Simulation summary

[r²SCAN] Ba2Ca4N in I4/mmm, tetragonal: magnetic moment = 0.00 μ_B/atom
[r²SCAN+rVV10 with HSE06 band edges] ordered Sb2Se1.5S1.5 in Pmc2_1, orthorhombic, Sn_Sb defect, 2b position, fractional coordinates 0.5, 0.42, 0.94 (remark: further charges may be stable): luminescence band width at 300 K for capture of an electron by the defect with charge 0 = 0.30 eV
[r²SCAN] Bi4O5F2 in P2_1, monoclinic: mean atomic volume = 17.9 Å³ per atom
[r²SCAN] CmHSe in P-6m2, hexagonal: electron effective mass in the ab plane = 0.38 m_0, m_e* along c = 0.84 m_0
[r²SCAN] Ho2CuGe4O12 in P-1, triclinic, for T = 300 K: ω at 50% κ_ph accumulation (100 nm grains) = 65 cm^-1, ω at 90% κ_ph accumulation (100 nm grains) = 244 cm^-1
[r²SCAN+rVV10] TiSi(210)/tetragonal MoO2(100) interface, coincidence cell 3: work of interfacial separation = 1.72 J m-2, minimum distance across the interface d_min = 1.69 Å, work function difference (film minus the substrate) = -1.70 eV
[r²SCAN] Y6NiAl2 in P-62m, hexagonal: spectral reflectance R(λ) at 450 nm = 49 %, spectral reflectance R(λ) at 550 nm = 47 %, spectral reflectance R(λ) at 633 nm = 45 %, spectral reflectance R(λ) at 650 nm = 45 %
[r²SCAN] CoGaSn in I4/mmm, tetragonal: elastic shear modulus = 57.7 GPa, Young's modulus E = 147 GPa, Poisson ratio = 0.27, volumetric mass density = 8.54 g/cm³, bulk modulus of elasticity = 105 GPa, universal elastic anisotropy index = 0.47
[r²SCAN+U] orthorhombic Pr2NiO4 in Cmce, orthorhombic: B/G ratio = 2.02, longitudinal sound velocity = 5.87 km s⁻¹, S-wave velocity V_S = 3.21 km s⁻¹, average sound velocity = 3.58 km s⁻¹, Debye temperature T_D = 449 K, κ_min = 1.2 W/m·K
[r²SCAN+rVV10] Ba6PtSb2N in P2_1/c, monoclinic: DOS at E_F with SOC = 0.28 per eV per atom
[r²SCAN] Rh5Pt3 in P4/mmm: absorption cross section per particle volume (C_abs/V) for a small sphere immersed in water, 400 to 700 nm = 7.2 μm²/μm³, absorption cross section per particle volume (C_abs/V) for a small sphere immersed in water, 700 to 1350 nm = 1.5 μm²/μm³
[r²SCANh] body-centered cubic Ag3PO4: E_form = -1.25 eV per atom [measured: formation enthalpy -988.31 kJ/mol]
[PBEsol+DMFT] VSnSe3Te in Cm, on the lattice of VPtSe3Te: maximum long-time d-shell magnetic moment in the paramagnetic phase = 1.571 μB, largest unscreened (instantaneous) d-shell local moment = 2.274 μB, quasi-particle mass in units of the bare band mass = 2.412
[r²SCAN shifted to the HSE06 gap] MgSnP14 in Pnma, orthorhombic: theoretical offset of the absorption onset above the band gap = 0.28 eV, lowest photon energy with direct absorption coefficient α_dir ≥ 10 μm⁻¹ = 2.67 eV, optical absorption coefficient for vertical transitions at a wavelength of 589 nm = 0.00 per μm, photovoltaic efficiency limit of a 0.5 μm film from direct optical transitions = 14.4 %
[the RPA on formation and cohesion (on r²SCAN's orbitals)] 4H-BaRuO3 in P6_3/mmc, hexagonal: E_coh (RPA) = 5.11 eV per atom, formation energy in the random phase approximation = -1.96 eV per atom
[r²SCAN] wurtzite GaN: E_form = -0.65 eV per atom [measured: formation enthalpy -37.7 kcal/mol (standard heat of formation extracted from N2 equilibrium pressure curve, equilibrium N2 pressure)]
[r²SCAN+rVV10] SrPuCl6 in R-3, rhombohedral: effective DOS N_v (T = 300 K) = 1.7e+20 cm⁻³, splitting between the top valence band and the next same-spin band = 0.15 eV, depth of the opposite-spin valence-band top below the VBM = 0.69 eV
[r²SCAN] ZrFeAl5 in P4/mmm, tetragonal: elastic shear modulus = 82.4 GPa, Young's modulus E = 197 GPa, Poisson ratio = 0.20, volumetric mass density = 4.13 g/cm³, bulk modulus of elasticity = 109 GPa, universal elastic anisotropy index = 0.03
[r²SCAN] HgSi2O5 in P2_1/c, monoclinic: mean atomic volume = 15.2 Å³ per atom
[r²SCAN] Sr2Ir2In in C2/c, (110) surface: work function = 2.26 eV
[r²SCAN+rVV10] Cs2NaInBi2 in Ibam: hole effective mass along the a axis = 0.32 m_0, c-axis hole effective mass = 0.98 m_0, hole effective mass along b = 3.4 m_0
[BLYP] C15b ZrNi5: E_form = -0.35 eV per atom [measured: formation enthalpy -209.9 kJ/mol, or -0.3625 eV/atom (powder, calorimetry)]
[r²SCAN] Sr2Pt4Sn3As in P-4m2: unscreened free-carrier plasma energy ħω_p = 4.35 eV, minimum principal-axis bare plasma energy ħω_p,min = 2.14 eV, energy of the lowest-lying plasmon = 11.95 eV, quasi-static Q_LSPR (−ε_1/ε_2) at 633 nm = 0.60, solar-weighted absorptance of an optically thick sample = 36 %, visible transmittance T_vis at a film thickness of 10 nm = 39 %
[r²SCAN+rVV10] Dy5Bi3 in Pnma, orthorhombic: E_form = -0.88 eV per atom
[r²SCAN+rVV10 with HSE06 band edges] Zn(0001)/HfO2(110) (polar orthorhombic hafnia type) interface: n-type barrier height = 2.65 eV
[r²SCAN] Mn3Fe2Si3 in P63/mcm, (10-11) surface, ending in Mn over FeSi: direction-averaged surface stress (tensile positive) = 2.0 N/m
[r²SCAN] Y2VRu3 in P6_3/mmc, hexagonal: DOS at E_F = 0.64 per eV per atom
[r²SCAN+rVV10 with HSE06 band edges] InAsS3 in Pnma, S on As's site: luminescence band width at 300 K for capture of an electron by the defect with charge 0 = 0.33 eV
[r²SCAN] ordered Rb0.5Na0.5Tl2 in P6/mmm, hexagonal: spectral reflectance R(λ) at 450 nm = 54 %, spectral reflectance R(λ) at 550 nm = 68 %, spectral reflectance R(λ) at 633 nm = 69 %, spectral reflectance R(λ) at 650 nm = 69 %
[r²SCAN] Ca2ZnAsN in P2_1/m, monoclinic, for T = 300 K: ω at 50% κ_ph accumulation (100 nm grains) = 69 cm^-1, ω at 90% κ_ph accumulation (100 nm grains) = 203 cm^-1
[PBEsol+U] Ruddlesden-Popper Ca3Ru2O7: elastic stiffness C46 = 2.8 GPa
[r²SCAN+rVV10 with HSE06 band edges] Mo(110) contact to monoclinic Ga2O3(100) (remark: this method failed a lab check: a barrier's change between two metals on one substrate): n-type barrier height = 0.149 eV, p-type barrier height = 4.02 eV